According to PET-OMAD-S (machine-learned potential), Cd2Zn4S3Te3 (space group P3m1) has a c$_{44}$ of 16.78 GPa, a ν$_H$ of 0.330, an aggregate compressional wave velocity V$_P$ of 3.940 km/s, a S-wave velocity of the polycrystalline material of 1.985 km/s and a Debye temperature Θ$_D$ from the average sound velocity of 225.7 K.
According to SevenNet-0 (machine-learned potential), LiGaSe$_2$ (space group P$\bar{4}$m2) has a c$_{44}$ of 17.85 GPa, a ν$_H$ of 0.299, an aggregate compressional wave velocity V$_P$ of 3.676 km/s, a S-wave velocity of the polycrystalline material of 1.967 km/s and a Debye temperature Θ$_D$ from the average sound velocity of 226.7 K.
According to PET-OMat-S (machine-learned potential), CsScCdCl$_6$ (space group P312) has a c$_{44}$ of 5.07 GPa, a ν$_H$ of 0.326, an aggregate compressional wave velocity V$_P$ of 2.839 km/s, a S-wave velocity of the polycrystalline material of 1.442 km/s and a Debye temperature Θ$_D$ from the average sound velocity of 147.6 K.
At the PET-OMat-S+D3(BJ) (machine-learned potential) level, KScS$_2$ (space group P$\bar{3}$m1) shows a c$_{44}$ of 28.13 GPa, a ν$_H$ of 0.251, an aggregate compressional wave velocity V$_P$ of 5.905 km/s, a S-wave velocity of the polycrystalline material of 3.405 km/s and a Debye temperature Θ$_D$ from the average sound velocity of 398.3 K.
At the PET-OMAD-S (machine-learned potential) level, In$_2$Ga$_3$P$_4$As (space group R3m) shows a c$_{44}$ of 30.21 GPa, a ν$_H$ of 0.283, a Vickers hardness (empirical model) of 5.240 GPa, an aggregate compressional wave velocity V$_P$ of 4.963 km/s, a S-wave velocity of the polycrystalline material of 2.728 km/s and a Debye temperature Θ$_D$ from the average sound velocity of 319.7 K.
According to PET-OMAD-S (machine-learned potential), Ba2Zn2Sb2O (space group P63/mmc) has a c$_{44}$ of 35.05 GPa, a ν$_H$ of 0.261, an aggregate compressional wave velocity V$_P$ of 3.668 km/s, a S-wave velocity of the polycrystalline material of 2.085 km/s and a Debye temperature Θ$_D$ from the average sound velocity of 234.0 K.
According to PET-MAD-S 1.6+D3(BJ) (machine-learned potential), Lu$_2$YAlO$_6$ (space group R$\bar{3}$) has a c$_{44}$ of 51.07 GPa, a ν$_H$ of 0.279, an aggregate compressional wave velocity V$_P$ of 5.675 km/s, a S-wave velocity of the polycrystalline material of 3.141 km/s and a Debye temperature Θ$_D$ from the average sound velocity of 452.1 K.
At the SevenNet-0 (machine-learned potential) level, Zr5Mn4Ru (space group P4/mmm) shows a c$_{44}$ of 9.07 GPa, a ν$_H$ of 0.451, an aggregate compressional wave velocity V$_P$ of 4.956 km/s, a S-wave velocity of the polycrystalline material of 1.484 km/s and a Debye temperature Θ$_D$ from the average sound velocity of 197.5 K.
According to PET-OMat-S (machine-learned potential), Sc$_3$Ag$_2$In (space group P4/mmm) (on the lattice of Sc3Zn2In) has a c$_{44}$ of 58.20 GPa, a ν$_H$ of 0.345, an aggregate compressional wave velocity V$_P$ of 4.611 km/s, a S-wave velocity of the polycrystalline material of 2.241 km/s and a Debye temperature Θ$_D$ from the average sound velocity of 275.8 K.
According to PET-OMat-S (machine-learned potential), Pt2AuTe6 (platinum gold telluride) (space group P-31m) has a c$_{44}$ of 31.61 GPa, a ν$_H$ of 0.279, an aggregate compressional wave velocity V$_P$ of 3.062 km/s, a S-wave velocity of the polycrystalline material of 1.696 km/s and a Debye temperature Θ$_D$ from the average sound velocity of 189.6 K.
According to SevenNet-l3i5 (machine-learned potential), MgSc$_2$Sn$_2$ (space group P4/mbm) has a c$_{44}$ of 33.71 GPa, a ν$_H$ of 0.300, an aggregate compressional wave velocity V$_P$ of 4.399 km/s, a S-wave velocity of the polycrystalline material of 2.351 km/s and a Debye temperature Θ$_D$ from the average sound velocity of 272.6 K.
According to MACE-MPA-0 (machine-learned potential), SrPtSO$_6$ (space group P312) has a c$_{44}$ of 39.91 GPa, a ν$_H$ of 0.285, an aggregate compressional wave velocity V$_P$ of 5.687 km/s, a S-wave velocity of the polycrystalline material of 3.119 km/s and a Debye temperature Θ$_D$ from the average sound velocity of 440.2 K.
According to PET-OMat-S (machine-learned potential), RbVS$_2$ (space group R$\bar{3}$m) has a c$_{44}$ of 31.32 GPa, a ν$_H$ of 0.342, an aggregate compressional wave velocity V$_P$ of 4.511 km/s, a S-wave velocity of the polycrystalline material of 2.209 km/s and a Debye temperature Θ$_D$ from the average sound velocity of 263.5 K.
At the PET-OMAD-S (machine-learned potential) level, Pd$_2$Ag$_2$Zn (space group I4/mmm) shows a c$_{44}$ of 76.33 GPa, a ν$_H$ of 0.340, an aggregate compressional wave velocity V$_P$ of 4.362 km/s, a S-wave velocity of the polycrystalline material of 2.146 km/s and a Debye temperature Θ$_D$ from the average sound velocity of 290.8 K.
According to MACE-MPA-0 (machine-learned potential), Mn$_2$Fe$_3$GaS$_8$ (space group R$\bar{3}$m) has a c$_{44}$ of 32.50 GPa, a ν$_H$ of 0.260, an aggregate compressional wave velocity V$_P$ of 4.858 km/s, a S-wave velocity of the polycrystalline material of 2.767 km/s and a Debye temperature Θ$_D$ from the average sound velocity of 356.9 K.
At the GGA-PBEsol level, Nb$_2$TiMo (space group F$\bar{4}$3m) shows a c$_{44}$ of 23.80 GPa, a ν$_H$ of 0.412, an aggregate compressional wave velocity V$_P$ of 5.278 km/s, a S-wave velocity of the polycrystalline material of 2.046 km/s and a Debye temperature Θ$_D$ from the average sound velocity of 271.8 K. Measurements on Nb2TiMo (alloy, Im-3m) find a Debye temperature of 322 K (calorimetric, T^3 term of low-temperature heat capacity).
According to GFN1-xTB (tight binding), InAl$_4$P$_4$As (space group I$\bar{4}$) (on the lattice of GaAl4P4As) has a c$_{44}$ of 42.05 GPa, a ν$_H$ of 0.315, an aggregate compressional wave velocity V$_P$ of 6.028 km/s, a S-wave velocity of the polycrystalline material of 3.135 km/s and a Debye temperature Θ$_D$ from the average sound velocity of 375.1 K.
According to PET-OMat-S (machine-learned potential), Cd$_7$S$_4$Se$_3$ (space group R3m) has a c$_{44}$ of 14.60 GPa, a ν$_H$ of 0.348, an aggregate compressional wave velocity V$_P$ of 3.799 km/s, a S-wave velocity of the polycrystalline material of 1.833 km/s and a Debye temperature Θ$_D$ from the average sound velocity of 202.7 K.
At the GGA-PBEsol level, Ag$_2$CuSbSe$_4$ (space group I$\bar{4}$) shows a c$_{44}$ of 20.44 GPa, a ν$_H$ of 0.386, an aggregate compressional wave velocity V$_P$ of 3.629 km/s, a S-wave velocity of the polycrystalline material of 1.565 km/s and a Debye temperature Θ$_D$ from the average sound velocity of 180.0 K.
At the GGA-PBEsol level, MnCo$_5$Sb (space group P4/mmm) shows a c$_{44}$ of 112.5 GPa, a ν$_H$ of 0.272, an aggregate compressional wave velocity V$_P$ of 5.976 km/s, a S-wave velocity of the polycrystalline material of 3.342 km/s and a Debye temperature Θ$_D$ from the average sound velocity of 482.0 K.
At the MACE-MPA-0 (machine-learned potential) level, KLiO (space group I4/mmm) shows a c$_{44}$ of 6.36 GPa, a ν$_H$ of 0.332, an aggregate compressional wave velocity V$_P$ of 4.699 km/s, a S-wave velocity of the polycrystalline material of 2.359 km/s and a Debye temperature Θ$_D$ from the average sound velocity of 287.7 K.
According to PET-OMAD-S (machine-learned potential), CsGeSbI$_6$ (space group P312) has a c$_{44}$ of 3.93 GPa, a ν$_H$ of 0.351, an aggregate compressional wave velocity V$_P$ of 1.800 km/s, a S-wave velocity of the polycrystalline material of 0.863 km/s and a Debye temperature Θ$_D$ from the average sound velocity of 79.34 K.
At the SevenNet-0 (machine-learned potential) level, ScAuO$_2$ (space group R$\bar{3}$m) shows a c$_{44}$ of 12.61 GPa, a ν$_H$ of 0.391, an aggregate compressional wave velocity V$_P$ of 4.737 km/s, a S-wave velocity of the polycrystalline material of 2.006 km/s and a Debye temperature Θ$_D$ from the average sound velocity of 278.5 K.
According to PET-OMAD-S (machine-learned potential), In$_7$P$_2$As$_4$Sb (space group R3m) has a c$_{44}$ of 22.03 GPa, a ν$_H$ of 0.302, a Vickers hardness (empirical model) of 3.699 GPa, an aggregate compressional wave velocity V$_P$ of 4.000 km/s, a S-wave velocity of the polycrystalline material of 2.129 km/s and a Debye temperature Θ$_D$ from the average sound velocity of 232.5 K.
At the PET-MAD-S 1.6 (machine-learned potential) level, TiPt$_2$Ga (space group P6$_3$/mmc) shows a c$_{44}$ of 26.99 GPa, a ν$_H$ of 0.369, an aggregate compressional wave velocity V$_P$ of 4.353 km/s, a S-wave velocity of the polycrystalline material of 1.984 km/s and a Debye temperature Θ$_D$ from the average sound velocity of 263.5 K.
According to MACE-MPA-0 (machine-learned potential), CaLaNi$_4$Ge$_4$ (space group P4/mmm) has a c$_{44}$ of 43.07 GPa, a ν$_H$ of 0.298, an aggregate compressional wave velocity V$_P$ of 4.597 km/s, a S-wave velocity of the polycrystalline material of 2.464 km/s and a Debye temperature Θ$_D$ from the average sound velocity of 317.4 K.
According to PET-OMat-S (machine-learned potential), YRu$_4$Si$_6$ (space group I$\bar{4}$2m) has a c$_{44}$ of 80.15 GPa, a ν$_H$ of 0.316, an aggregate compressional wave velocity V$_P$ of 6.364 km/s, a S-wave velocity of the polycrystalline material of 3.301 km/s and a Debye temperature Θ$_D$ from the average sound velocity of 433.8 K.
At the MACE-MPA-0 (machine-learned potential) level, SrPtGa$_6$ (space group P4/mmm) shows a c$_{44}$ of 30.62 GPa, a ν$_H$ of 0.302, an aggregate compressional wave velocity V$_P$ of 3.752 km/s, a S-wave velocity of the polycrystalline material of 1.997 km/s and a Debye temperature Θ$_D$ from the average sound velocity of 243.4 K.
At the PET-OMAD-S (machine-learned potential) level, BiInO$_3$ (space group R3c) shows a c$_{44}$ of 35.41 GPa, a ν$_H$ of 0.345, an aggregate compressional wave velocity V$_P$ of 4.109 km/s, a S-wave velocity of the polycrystalline material of 1.999 km/s and a Debye temperature Θ$_D$ from the average sound velocity of 275.2 K.
According to PET-OMat-S+D3(BJ) (machine-learned potential), RbSnSb (space group R3m) has a c$_{44}$ of 15.04 GPa, a ν$_H$ of 0.233, an aggregate compressional wave velocity V$_P$ of 3.052 km/s, a S-wave velocity of the polycrystalline material of 1.802 km/s and a Debye temperature Θ$_D$ from the average sound velocity of 176.1 K.
According to PET-OMat-S (machine-learned potential), Ba$_4$SrTe$_5$ (space group R$\bar{3}$m) has a c$_{44}$ of 23.11 GPa, a ν$_H$ of 0.256, an aggregate compressional wave velocity V$_P$ of 3.228 km/s, a S-wave velocity of the polycrystalline material of 1.849 km/s and a Debye temperature Θ$_D$ from the average sound velocity of 174.2 K.
According to r2SCAN meta-GGA, NiMn$_2$TiO$_6$ (space group R3) has a c$_{44}$ of 75.64 GPa, a largest single-site spin moment (m$_{max}$) of 4.086 Bohr magnetons, a ν$_H$ of 0.318, an aggregate compressional wave velocity V$_P$ of 7.748 km/s, a S-wave velocity of the polycrystalline material of 4.004 km/s and a Debye temperature Θ$_D$ from the average sound velocity of 618.7 K.